Computed values

| Compound | Space group | Method | Bulk modulus (Reuss bound) at 300 K calculated with r²SCAN [GPa] | measured |
|---|---|---|---|---|
| CaSiP₂ | No. 19 | r2SCAN, Reuss's bound at 300 K | 57.6 | - |
| Li₂B₄O₇ | No. 110 | r2SCAN, Reuss's bound at 300 K | 37.5 | - |
| PbFCl-type SrBrF | - | r2SCAN, Reuss's bound at 300 K | 31 | bulk modulus = 51 GPa |
| TbNbO₄ | No. 15 | r2SCAN, Reuss's bound at 300 K | 139 | - |
| Nd₃Gd(BO₃)₄ | No. 6 | r2SCAN, Reuss's bound at 300 K | 114.5 | - |
| ZnAl₂S₄ | No. 121 | r2SCAN, Reuss's bound at 300 K | 51 | - |
| ThOsBN | No. 129 | r2SCAN, Reuss's bound at 300 K | 230.1 | - |
| PrNi₂As₂ | No. 129 | r2SCAN, Reuss's bound at 300 K | 119.9 | - |